GaAl4P4As in I-4 by DFT-PBEsol -> lowest Γ-point phonon frequency excluding acoustic modes (imaginary reported as negative) 120.6 cm⁻¹, mean high-frequency relative permittivity 9.019, long-wavelength refractive index n_∞ averaged over polarisation directions 3.003
TiNiGe in P4/nmm by DFT-PBEsol -> lowest Γ-point phonon frequency excluding acoustic modes (imaginary reported as negative) 123.3 cm⁻¹
HgMn3Se3Te in P3m1 by DFT-PBEsol (remark: not the ground state) -> lowest Γ-point phonon frequency excluding acoustic modes (imaginary reported as negative) 21.40 cm⁻¹
ScHfRh2 in Fm-3m by SevenNet-l3i5 (machine-learned potential) -> lowest Γ-point phonon frequency excluding acoustic modes (imaginary reported as negative) 54.96 cm⁻¹
Ta2Nb3VC3 in P3m1 by DFT-PBEsol -> lowest Γ-point phonon frequency excluding acoustic modes (imaginary reported as negative) 54.40 cm⁻¹, phonon-induced electrical resistivity parallel to the basal plane at 300 K 35.24 μΩ·cm, phonon-limited electrical resistivity ρ_c at 300 K 39.83 μΩ·cm, λ_ep 0.296, 300 K electron mean free path 9.711 nm
NbRuPd in P6_3/mmc by DFT-HSE06 -> lowest Γ-point phonon frequency excluding acoustic modes (imaginary reported as negative) 93.65 cm⁻¹
Hg4SSeTe2 in I-42m, -1.2% uniaxial strain along [110] by PET-OMat-S+D3(BJ) (machine-learned potential) -> lowest Γ-point phonon frequency excluding acoustic modes (imaginary reported as negative) 10.20 cm⁻¹
chalcopyrite silver gallium ditelluride, -3% biaxial strain in the (110) plane by DFT-HSE06 -> lowest Γ-point phonon frequency excluding acoustic modes (imaginary reported as negative) 27.39 cm⁻¹
trirutile zinc tantalate, -1.5% uniaxial strain along [001] by DFT-PBEsol -> lowest Γ-point phonon frequency excluding acoustic modes (imaginary reported as negative) 33.55 cm⁻¹, mean high-frequency relative permittivity 5.625, long-wavelength refractive index n_∞ averaged over polarisation directions 2.372, optical birefringence (extraordinary minus ordinary) 0.069
LaZn2Al2 in P4/mmm, on the lattice of SrZn2Al2 by DFT-PBEsol -> lowest Γ-point phonon frequency excluding acoustic modes (imaginary reported as negative) 117.6 cm⁻¹, phonon-induced electrical resistivity parallel to the basal plane at 300 K 14.79 μΩ·cm, phonon-limited electrical resistivity ρ_c at 300 K 19.95 μΩ·cm, λ_ep 0.253, 300 K electron mean free path 13.53 nm
HfZr2 in P6/mmm, -0.5% biaxial strain in the (0001) plane by DFT-r2SCAN -> lowest Γ-point phonon frequency excluding acoustic modes (imaginary reported as negative) 104.2 cm⁻¹
platinous sulfide in P4_2/mmc, +1.5% shear strain between [110] and [001] by BEEF-vdW -> lowest Γ-point phonon frequency excluding acoustic modes (imaginary reported as negative) 100.6 cm⁻¹
V2Ru in P-3m1 by DFT-HSE06 -> lowest Γ-point phonon frequency excluding acoustic modes (imaginary reported as negative) 212.0 cm⁻¹
Cd2HgSTe2 in Cm by Stillinger-Weber (force field) -> lowest Γ-point phonon frequency excluding acoustic modes (imaginary reported as negative) 57.34 cm⁻¹
PdAg7 in Fm-3m by DFT-PBEsol -> lowest Γ-point phonon frequency excluding acoustic modes (imaginary reported as negative) 80.16 cm⁻¹
CaMg2Bi2 in P-3m1, +1.5% biaxial strain in the (0001) plane by DFT-r2SCAN -> lowest Γ-point phonon frequency excluding acoustic modes (imaginary reported as negative) 57.43 cm⁻¹, κ_l,avg (300 K) 4.298 W m⁻¹ K⁻¹, κ_L perpendicular to c at 300 K 4.402 W m⁻¹ K⁻¹, phonon thermal conductivity along the c-axis at 300 K 4.090 W m⁻¹ K⁻¹, average κ_L at 300 K (isotopically pure) 4.322 W m⁻¹ K⁻¹ [experiment: unstrained CaMg2Bi2 (P-3m1): thermal conductivity 2.91 W/(m K) (polycrystal, 295 K, less the electrons' part, measured total less Wiedemann-Franz electronic part); unstrained CaMg2Bi2 (P-3m1): thermal conductivity 2.9 W/(m K) (polycrystal, 302 K, less the electrons' part)]